{"formula": "SrMg2Sb2", "sg": "P-3m1", "xc": "r2SCAN+rVV10, averaged at 300 K", "mean hole mass [mₑ]": 0.49}
{"formula": "K2ThIrO6", "sg": "Fm-3m, no. 225", "xc": "r2SCAN", "density [g/cm³]": 6.67, "cohesive energy [eV/atom]": 5.31}
{"formula": "Ni3TeO6", "sg": "R3, no. 146", "xc": "r2SCAN", "density [g/cm³]": 6.42, "energy above competing phases [meV/atom]": -36, "cohesive energy [eV/atom]": 4.50}
{"formula": "Mg5Ni3Mn4O7", "sg": "P4/mmm, no. 123", "xc": "r2SCAN", "density [g/cm³]": 5.31, "energy above competing phases [meV/atom]": 56, "cohesive energy [eV/atom]": 4.89, "states at Fermi level [per eV per atom]": 0.16}
{"formula": "CsAlO2", "sg": "Immm, no. 71", "xc": "HSE06", "calculated least direct gap [eV]": 5.34}
{"formula": "CdHgO2", "sg": "P4/mmm, no. 123", "xc": "PBE", "calculated band gap [eV]": 0.00}
{"formula": "Cu2ScS2", "sg": "P-3m1, no. 164", "xc": "r2SCAN+rVV10", "energy of formation [eV/atom]": -0.88}
{"formula": "Ru2VSb", "sg": "Fm-3m, no. 225", "xc": "r2SCAN", "density [g/cm³]": 10.32, "cohesive energy [eV/atom]": 5.17}
{"formula": "rutile MoO2", "xc": "r2SCAN+U", "spin polarisation of a current along its best direction [%]": 0.0, "largest altermagnetic splitting [eV]": 0.00, "mean altermagnetic splitting [eV]": 0.000, "lead of the best altermagnetic order over the best other [meV per magnetic atom]": -167.0}
{"formula": "LiBaP", "sg": "P4/nmm, no. 129", "case": "gap: G0W0, wavelength: 589, thickness: 100", "xc": "r2SCAN+rVV10 with independent particles and G0W0's gap, where absorption reaches 1 per μm", "photon energy at which absorption reaches 1 per μm [eV]": 0.99}
{"formula": "KLaSiS4", "sg": "P2_1, no. 4", "xc": "DD-r2SCANH with spin-orbit coupling", "excess of the least direct gap over the band gap by DD-r2SCANH [eV]": 0.07}
{"formula": "K2ZrF6", "sg": "C2/c, no. 15", "xc": "r2SCAN+rVV10", "lowest optical vibration at Γ [cm⁻¹]": 64, "highest vibration at Γ, with the longitudinal shift [cm⁻¹]": 571}
{"formula": "Cs2SnI2Br4", "sg": "P4_2/mnm, no. 136", "xc": "HSE06", "calculated least direct gap [eV]": 1.59, "experimental value": "Cs2SnI2Br4 (alloy, Fm-3m): optical gap = 1.63 eV (film, UV-vis-NIR absorption edge)"}
{"formula": "LiReO2F4", "sg": "C222_1, no. 20", "xc": "HSE06", "calculated least direct gap [eV]": 4.74}
{"formula": "KGaSbH", "sg": "P3m1, no. 156", "case": "temperature: 300, bands: hse06, carriers: electrons, doping: 19", "xc": "AMSET (r2SCAN's bands fitted to HSE06's, with spin-orbit coupling)", "mobility of electrons at 300 K by AMSET [cm²/(V s)]": 600, "mobility of electrons at 300 K by AMSET along the second-best axis [cm²/(V s)]": 849, "share of polar phonons in the pure crystal's scattering of electrons at 300 K [%]": 92, "rate at which polar phonons scatter electrons in the pure crystal at 300 K [per ps]": 27.0, "mobility with 10¹⁹ electrons per cm³ at 300 K by AMSET [cm²/(V s)]": 495, "conductivity with 10¹⁹ electrons per cm³ at 300 K by AMSET [S/cm]": 793}
{"formula": "AlB2-type MgB2", "sg": "P6/mmm, no. 191", "xc": "PBEsol", "volume [Å³/atom]": 9.5, "experimental value": "volume = 9.68 Å³/atom (diffraction)"}
{"formula": "UAsP", "sg": "P4/nmm", "xc": "r2SCAN", "calculated band gap [eV]": 0.00}
{"formula": "BiPTa2O4Se4", "sg": "Cm, no. 8", "xc": "PBEsol", "energy of formation [eV/atom]": -1.31}
{"formula": "rhombohedral LaOF", "xc": "PBEsol", "elastic constant C33 [GPa]": 180.3, "elastic constant C44 [GPa]": 56.48, "Poisson's ratio (Hill average)": 0.305, "longitudinal speed of sound in a polycrystal [km/s]": 5.563, "transverse speed of sound in a polycrystal [km/s]": 2.948, "elastic Debye temperature [K]": 393.3}
{"formula": "B2CN2", "sg": "R3m, no. 160", "xc": "r2SCAN+rVV10", "net moment [μB/atom]": 0.00}
{"formula": "CaMnGe", "sg": "P4/nmm, no. 129", "xc": "r2SCAN+rVV10", "largest atomic moment [μB]": 3.88, "magnetisation [T]": 0.00, "lead of parallel spins over the best other order [meV per magnetic atom]": -329.1, "experimental value": "ordered moment = 3.34 μB (powder, for Mn, neutron diffraction)"}
{"formula": "Co3Se8", "sg": "R-3, no. 148", "xc": "r2SCAN", "density [g/cm³]": 6.73, "energy above competing phases [meV/atom]": 11, "cohesive energy [eV/atom]": 3.39, "states at Fermi level [per eV per atom]": 0.14}
{"formula": "B6P", "sg": "R-3m, no. 166", "xc": "diffusion Monte Carlo on cohesion (with LDA's fixed nodes)", "cohesive energy by diffusion Monte Carlo [eV per atom]": 5.97}
{"formula": "YSe", "sg": "P6_3/mmc, no. 194", "xc": "r2SCAN", "energy of formation [eV/atom]": -1.99}